{"formula": "Hf3TiO8", "sg": "I-42m", "xc": "r2SCAN", "ε(0)": 42.9}
{"formula": "InPtMg3", "sg": "C2/m, no. 12", "xc": "r2SCAN", "maximum ρλ over the transport axes [×10⁻¹⁶ Ω m²]": 25.6}
{"formula": "Al4AuCu3Y2", "sg": "P-4m2, no. 115", "xc": "r2SCAN", "intraband plasma frequency [eV]": 5.57, "Fermi velocity vF (rms) [×10⁵ m/s]": 6.95, "figure of merit ρ0λ [×10⁻¹⁶ Ω m²]": 11.5, "minimum plasma frequency [eV]": 4.80, "ωp,max [eV]": 5.92, "product of resistivity and electron mean free path along the most favourable axis [×10⁻¹⁶ Ω m²]": 10.1}
{"formula": "Y4ScTe5", "sg": "I4/m", "xc": "r2SCAN+rVV10", "reflectance dip wavelength [nm]": 480, "reflectance at the dip minimum [%]": 10}
{"formula": "dinickel boride/aluminum antimonide (001)", "xc": "r2SCAN with HSE06 band edges", "remark": "this method failed its lab check", "electron injection barrier [eV]": 1.06, "hole injection barrier [eV]": 0.51}
{"formula": "Au3RbSi", "sg": "R3, no. 146", "case": "germanium atom occupying a silicon lattice site (GeSi), substituted fraction x = 1/7", "xc": "HSE06", "calculated largest gap near EF [eV]": 0.298, "calculated HOMO-LUMO energy gap ΔEHL [eV]": 0.298}
{"formula": "ZnLaMg4", "sg": "P4/mmm, no. 123", "xc": "AM05", "lowest zone-center optical phonon frequency (negative if imaginary) [cm-1]": 73.32}
{"formula": "Ca6Ir7Al16", "sg": "Fm-3m", "xc": "r2SCAN", "free-carrier plasma energy without interband screening [eV]": 2.33, "energy of the lowest plasmon mode [eV]": 16.73, "plasmonic figure of merit −ε′/ε″ at 633 nm": 0.26, "total solar absorptance of an opaque surface [%]": 46, "luminous transmittance T_lum for a 10 nm thin film [%]": 39, "mean imaginary part of the interband dielectric function from 800 to 2500 nm": 35}
{"formula": "ZnIr5Cr4", "sg": "P4/mmm, no. 123", "xc": "r2SCAN", "calculated band gap with SOC [eV]": 0.00}
{"formula": "Al0.25Ga0.75As0.5625P0.1875Sb0.25/germanium heterojunction on a (110) Ge substrate", "xc": "HSE06 + spin-orbit coupling", "valence band lineup (Al0.25Ga0.75As0.5625P0.1875Sb0.25 measured from Ge) [eV]": -0.419, "calculated energy gap of Al0.25Ga0.75As0.5625P0.1875Sb0.25 [eV]": 1.379, "calculated energy gap of Ge [eV]": 0.716}
{"formula": "CaPd4Zn8", "sg": "I4/mmm", "xc": "r2SCAN", "hyperbolic bandwidth [eV]": 0.00, "mean imaginary part of the interband dielectric function from 800 to 2500 nm": 29}
{"formula": "Ca2Mg2CuP3", "sg": "P63/mmc", "case": "at 300 K", "xc": "r2SCAN", "force from third-order IFCs as % of that from second-order IFCs at classical thermal displacements": 18, "four-phonon share of heat-carrying phonon scattering in per cent": 6, "percentage of κ_lat carried by phonon coherences": 4}
{"formula": "IrMoTa2", "sg": "Fm-3m, no. 225", "xc": "r2SCAN", "elastic shear modulus [GPa]": 122, "modulus of elasticity in tension [GPa]": 319}
{"formula": "C14H10F2N2O2", "sg": "P21/c", "xc": "r2SCAN+rVV10 shifted to the HSE06 gap", "absorption threshold for vertical transitions at α = 1 μm⁻¹ [eV]": 3.78, "calculated E_onset − Eg [eV]": 0.00, "absorption threshold for vertical transitions at α = 10 μm⁻¹ [eV]": 3.90, "absorption coefficient at 589 nm from direct transitions [per μm]": 0.00, "ideal solar cell efficiency for a 0.5 μm thick absorber with direct absorption only [%]": 0.3}
{"formula": "Ba6Ca2RuIr3O18", "sg": "Cm", "xc": "r2SCAN", "remark": "without LO-TO splitting", "highest optical phonon frequency at Γ [cm-1]": 786}
{"formula": "BeS2C2N2", "sg": "P-4m2, no. 115", "case": "element: N", "xc": "r2SCAN+rVV10", "N EFG Vzz [10²¹ V/m²]": 0.84, "field-gradient asymmetry (Vxx − Vyy)/Vzz at the N nucleus": 0.85, "¹⁴N nuclear quadrupole coupling constant [MHz]": 0.416, "position of the highest-frequency N-14 NQR line [MHz]": 0.400}
{"formula": "Ti4Zr2GeAs2", "sg": "Amm2, no. 38", "case": "P = 3 GPa", "xc": "AM05", "electronic density of states near the Fermi level (within about 0.2 eV) [states/eV per atom]": 0.545}
{"formula": "CaCo7F16", "sg": "I422", "xc": "r2SCAN+U", "mean atomic volume [Å³ per atom]": 10.8}
{"formula": "YSmRb2Te4", "sg": "P2/m, no. 10", "xc": "r2SCAN+rVV10", "density-of-states mass of conduction electrons [m_e]": 1.2, "effective density of states in the conduction band at room temperature [cm⁻³]": 3.4e+19, "E_CB2 − E_CB1 [eV]": 0.01, "effective mass of holes [m_e]": 0.54, "mdh* [m_e]": 1.1, "VB effective density of states at room temperature [cm⁻³]": 2.8e+19}
{"formula": "Cu3Au", "sg": "Pmm2, no. 25", "xc": "r2SCAN", "mean atomic volume [Å³ per atom]": 13.2, "experimental value": "Cu3Au (Pm-3m): volume = 13.08 Å³/atom (diffraction)"}
{"formula": "ε-tantalum nitride (10-11) surface", "sg": "P-62m, no. 189", "xc": "r2SCAN", "work function φ [eV]": 4.01, "experimental value": "TaN (phase not stated): work function = 4.3 eV (film, approximate, gate metal)"}
{"formula": "thallium hexachloroplatinate", "sg": "Fm-3m, no. 225", "case": "negative charge carriers (e⁻)", "xc": "r2SCAN + spin-orbit coupling", "thermopower at 900 K for a doping level of 1e+18 cm⁻³ [μV K⁻¹]": -678, "thermopower at 900 K for a doping level of 1e+19 cm⁻³ [μV K⁻¹]": -480, "thermopower at 900 K for a doping level of 1e+20 cm⁻³ [μV K⁻¹]": -284, "thermopower at 900 K for a doping level of 1e+21 cm⁻³ [μV K⁻¹]": -108}
{"formula": "cubic zirconia (111) with a fcc nickel (111) overlayer", "xc": "r2SCAN+rVV10", "shortest distance across the interface [angstrom]": 1.96, "interface dipole (ID) [eV]": 0.799}
{"formula": "monoclinic indium tantalate (110)/cubic cadmium sulfide (110) interface", "xc": "r2SCAN+rVV10 with HSE06 band edges", "valence band lineup (InTaO4 measured from CdS) [eV]": -1.77, "conduction band lineup (InTaO4 measured from CdS) [eV]": 1.48}
{"formula": "TaAuO3", "sg": "R-3c, no. 167", "case": "lattice fixed to that of AgTaO3", "xc": "r2SCAN", "calculated minimum direct energy gap [eV]": 1.592}
{"formula": "InGeTe2", "sg": "R-3m", "xc": "r2SCAN", "mean atomic volume [Å³ per atom]": 28.4}
{"formula": "Zr6Hf3N (110) surface", "sg": "Cmc21, no. 36", "case": "t_film = 8.3 Å", "xc": "PBEsol", "work function φ [eV]": 3.67}
{"formula": "Zn8Ca3 (001) surface", "sg": "Immm, no. 71", "case": "Zn-terminated, with Zn and Ca beneath", "xc": "r2SCAN", "work function φ [eV]": 3.85}
{"formula": "Ba8PdPt3", "sg": "R-3m", "xc": "r2SCAN+rVV10", "elastic shear modulus [GPa]": 6.5, "modulus of elasticity in tension [GPa]": 16.9, "Poisson's ratio σ": 0.31, "theoretical density [g cm⁻³]": 5.57, "B [GPa]": 13.4, "A^U": 1.8}
{"formula": "rocksalt holmium nitride", "xc": "HSEsol", "remark": "4f levels left out", "calculated band gap Eg [eV]": 0.75, "experimental value": "HoN (Fm-3m): smallest direct gap = 1.48 eV (film, optical spectroscopy)"}
{"formula": "Fe59Co21Zr13Ga7 glass (at.%)", "xc": "r2SCAN", "remark": "a learned potential made the glass", "density (d) [g cm⁻³]": 7.735, "average CN": 12.49, "average bond length [angstrom]": 2.666, "formation energy [eV atom⁻¹]": 0.000}
{"formula": "Mo3KCsO10", "sg": "P-1, no. 2", "xc": "r2SCAN shifted to the HSE06 gap", "index of refraction at 35° to the a-axis for a wavelength of 589 nm": 1.96, "n(589 nm) at 48° from c": 2.00, "refractive index n at 55° from [010] (λ = 589 nm)": 2.05}